Calculated properties

When cubic potassium tantalate (-1.2% (001) biaxial strain) is calculated with r2SCAN, the calculated lowest direct bandgap is 3.260 eV. As measured, unstrained KTaO3 (Pm-3m) has a smallest direct gap of 4.15 eV (295 K, spectroscopic ellipsometry).

When SrPbAsI (Pmm2, #25) (under an applied pressure of 1 GPa) is calculated with HSE06, the calculated lowest direct bandgap is 1.631 eV.

We ran LDA on ZrPdSn (F-43m) and found that its calculated lowest direct bandgap is 1.036 eV.

When B1 calcium oxide is calculated with LDA, the calculated lowest direct bandgap is 3.859 eV. In the lab, CaO (Fm-3m) shows a smallest direct gap of 6.88 eV (NaCl type, single crystal, 2 K, direct gap at X point).

When 2H-zinc sulfide (-1% (11-20) biaxial strain) is calculated with HSE06@PBE, the calculated lowest direct bandgap is 3.534 eV. In experiments on unstrained ZnS (2H, P63mc), the band gap is 3.91 eV (2 K, gap at Gamma).

When zinc-blende cadmium telluride (F-43m, #216) (under an applied pressure of 4 GPa) is calculated with PBE0, the calculated lowest direct bandgap is 2.409 eV. When CdTe (F-43m) at ambient pressure is measured, the band gap is 1.44 eV (298 K).

When Ga2AlBN4 (P-42m, #111) ((001) biaxial strain, ε_∥ = +2.25%, ε_⊥ = 0) is calculated with r2SCANh, the calculated lowest direct bandgap is 3.840 eV.

When rock-salt lithium fluoride is calculated with HSE06@PBE, the calculated lowest direct bandgap is 11.43 eV. As measured, it has a band gap of 14.2 eV (bulk).

When 3C-gallium phosphide is calculated with GW (G₀W₀@PBE), the calculated lowest direct bandgap is 2.772 eV. Experiment gives it a smallest direct gap of 2.88 eV (0 K, optical absorption).

When zinc-blende CdS (F-43m) is calculated with HSE06, the calculated lowest direct bandgap is 1.872 eV. As measured, it has a band gap of 2.42 eV (sphalerite, 298 K).

When the (110) surface of C (Fd-3m) (8.8 Å film, hydrogen-capped) is calculated with HSE06, the calculated lowest direct bandgap is 2.826 eV. In the lab, bulk C (Fd-3m) shows a smallest direct gap of 7.3 eV (ultraviolet reflectance with Kramers-Kronig analysis).

When beta-indium monoselenide is calculated with r2SCAN+D3(BJ)-ATM, the calculated lowest direct bandgap is 0.877 eV. In experiments on it, the band gap is 1.27 eV (300 K, optical absorption).

We ran PBE0 on YSc2GaN4 (Cmmm, #65) (constrained to the YSc2InN4 lattice) and found that its calculated lowest direct bandgap is 2.317 eV.

When ZrSiC2 (P3m1) (-1.5% biaxial strain in the (0001) plane) is calculated with PBEsol, the calculated lowest direct bandgap is 0.525 eV.

When an isolated sheet of HfSTe (two monolayers in the same orientation, sulfur above hafnium) is calculated with r2SCAN, the calculated lowest direct bandgap is 0.818 eV.

When brucite MgH2O2 (P-3m1) is calculated with PBE0@PBE, the calculated lowest direct bandgap is 7.285 eV.

We ran r2SCAN on Ba3Ti2ZrO9 (Amm2) and found that its calculated lowest direct bandgap is 2.981 eV.

We ran PBE on zirconia (ZrO2) (Pbca, #61) and found that its calculated lowest direct bandgap is 3.867 eV. In experiments on ZrO2 (monoclinic, P21/c), the smallest direct gap is 5.3 eV (electron energy loss spectroscopy).

When antifluorite beryllium carbide is calculated with GW (G₀W₀@PBE), the calculated lowest direct bandgap is 5.291 eV.

We ran PBE on zinc-blende silicon carbide (+3% (110) biaxial strain) and found that its calculated lowest direct bandgap is 4.089 eV. Experiment gives unstrained SiC (cubic, F-43m) a smallest direct gap of 6.0 eV (300 K).

When Ga2AlN3 (P3m1, #156) (-1% (0001) biaxial strain) is calculated with B3LYP, the calculated lowest direct bandgap is 4.188 eV. Experimentally, Ga2AlN3 (alloy, P63mc) has a band gap of 4.09 eV (film, photoluminescence peak).

When AlBN2 (P3m1, #156) is calculated with HSE06, the calculated lowest direct bandgap is 6.482 eV.

When Sr2TiSnO6 (P4/mmm, #123) is calculated with HSE06, the calculated lowest direct bandgap is 3.798 eV.

When Ga2AlP2As (I-4m2, #119) is calculated with PBEsol, the calculated lowest direct bandgap is 1.346 eV.